{"formula": "TaPd2P2", "sg": "#164", "xc": "PET-OMat-S (machine-learned potential)", "wavenumber of the lowest-lying optical phonon at the Brillouin zone centre (negative if imaginary) [cm⁻¹]": 97.68}
{"formula": "epsilon-VO(PO4)", "sg": "#9", "xc": "r2SCAN", "volume [Å^3/atom]": 12, "experiment": "VO(PO4) (Pnma): volume = 11.87 Å³/atom (diffraction)"}
{"formula": "YCu4P2", "sg": "#136", "case": "neutral yttrium vacancy (V_{Y}), calculated in a cell of 28 atoms", "xc": "r2SCAN+SOC", "D(E) averaged from about 0.4 eV below to about 0.4 eV above E_F [states/eV per atom]": 0.222}
{"formula": "La6WO12", "sg": "#148", "xc": "r2SCAN+rVV10", "ρ [g cm⁻³]": 6.66, "E_compound − E_competing phases [meV per atom]": -9, "cohesive energy [eV/atom]": 7.11}
{"formula": "Mg3(TeO3)2Cl2", "sg": "C2/m", "xc": "r2SCAN+rVV10", "electron affinity of the monolayer [eV]": 2.28, "single-layer thickness (outermost atoms, center to center) [Å]": 4.70, "interlayer spacing in the crystal [Å]": 7.22, "shortest interlayer contact [Å]": 3.52}
{"formula": "Al2CTe", "sg": "#122", "xc": "PET-OMAD-S (machine-learned potential)", "bulk modulus B_0 [GPa]": 94}
{"formula": "Rb2LiMoF6", "sg": "#225", "xc": "r2SCAN+U", "magnetic moment per atom [μB per atom]": 0.0}
{"formula": "Mg3(BO3)2", "sg": "#58", "case": "boron self-interstitial (B_{i})", "xc": "r2SCAN with HSE06 band edges", "remark": "further charges may be stable", "number of unpaired electrons in the +3 charge state": 0.00, "number of unpaired electrons in the 0 charge state": 1, "number of unpaired electrons in the -1 charge state": 0.00, "number of unpaired electrons in the -2 charge state": 1, "number of unpaired electrons in the -3 charge state": 0.00}
{"formula": "AlB2-type ThNi2(10-11)/cubic gallium nitride (110) stack", "xc": "r2SCAN+rVV10", "shortest distance across the interface [Å]": 1.94, "interface dipole [eV]": -1.27}
{"formula": "Zr5Ge3", "sg": "P63/mcm", "case": "neutral Ge vacancy, Ge-rich", "xc": "r2SCAN", "unrelaxed E_form [eV]": 4.37}
{"formula": "BaCuAl6", "sg": "P4/mmm", "xc": "r2SCAN", "maximum phonon energy [meV]": 48}
{"formula": "HfZrO4", "sg": "P-4m2", "case": "holes", "xc": "HSE06 with spin–orbit coupling", "thermopower S with 1e+18 carriers/cm³ at 300 K [μV K⁻¹]": 766, "thermopower S with 1e+19 carriers/cm³ at 300 K [μV K⁻¹]": 568, "thermopower S with 1e+20 carriers/cm³ at 300 K [μV K⁻¹]": 373, "thermopower S with 1e+21 carriers/cm³ at 300 K [μV K⁻¹]": 191}